First-principles data

With r2SCAN+rVV10, we obtain for ordered Mg₀.₂₅Cd₀.₅Zn₀.₂₅Te in #82 (300 K) a 100 × F_cubic/F_harmonic at classical thermal displacements of 23, a four-phonon scattering as a percentage of all scattering of heat-carrying phonons of 21 and a coherence contribution to lattice thermal conductivity in percent of 2.

Calculations on MnS₂O₆F₂ (manganese(II) fluorosulfate) in #147 with r2SCAN+U+rVV10 yield a ΔE_hull of 0.0 meV per atom and a ρ_calc of 2.79 g/cm³. Experimentally, MnS2O6F2 (phase not stated) has a density of 2.64 g/cm³ (powder, 296 K, displacement in CCl4).

With DFT-r2SCAN, we obtain for La₄Al₃Sn in #25 an elastic constant C11 of 102 GPa, an elastic constant C12 of 32.2 GPa, an elastic constant C13 of 24.8 GPa, an elastic constant C22 of 77.5 GPa, an elastic constant C23 of 34.9 GPa and an elastic constant C33 of 90.6 GPa.

Calculations on Fe₂TlSe₂ in #139 with DFT-r2SCAN (remark: doubtful: the cell's symmetry or starting geometry may have kept it from a lower structure) yield a unit cell dimension a of 3.836 Å and a lattice parameter c of 14.72 Å. Experiment gives it a = 3.89, c = 14 Å (X-ray diffraction).